Computed values

r²SCAN+rVV10 predicts that monoclinic Ba2TiO4(010)/4H SiC(0001)A has a W_sep of 2.20 J m-2, a shortest nearest-neighbor distance across the interface of 1.69 Å and an interfacial dipole energy of -1.74 eV.
DFT (r2SCAN) predicts that γ-CuTi-type TiAg has a mean atomic volume of 16.9 Å³ per atom. When TiAg (P4/mmm) is measured, the volume is 17.17 Å³/atom (diffraction).